[r2SCAN+SOC] tetragonal SrAu2ZnSn [I-4m2]: calculated energy gap = 0.00 eV
[GW (G0W0@r2SCAN)] trigonal CdZn4S5 [P3m1]: calculated energy gap = 2.84 eV; vs measured: CdZn4S5 (alloy, F-43m): band gap 3.25 eV (film, 190 nm, optical absorption)
[r²SCAN] tetragonal SrMgNi8Sn4 [I422]: calculated energy gap = 0.00 eV
[HSE06] tetragonal SrCaTe6 [P-4]: calculated energy gap = 1.15 eV
[HSE06] tetragonal Sr2AlO3F [P4/nmm]: calculated energy gap = 5.07 eV
[HSE06] orthorhombic Pb5MnSb2O11 [Cmcm]: calculated energy gap = 2.28 eV
[HSE06] CaTiTaVCo2RuSb4 [R3m]: calculated energy gap = 0.57 eV
[AM05] orthorhombic ZrPtSi [Pnma], +3.6% [100] uniaxial strain: calculated energy gap = 0.00 eV
[HSE06] orthorhombic SrNiGe [Pnma]: calculated energy gap = 0.00 eV
[TM] hexagonal YZn2Ga6 [P6/mmm]: calculated energy gap = 0.00 eV
[G0W0 with spin-orbit coupling] LuAlO3 [Ia-3]: calculated energy gap = 6.91 eV
[r2SCAN+rVV10] rhombohedral PbAc2I2 [R-3m]: calculated energy gap = 0.60 eV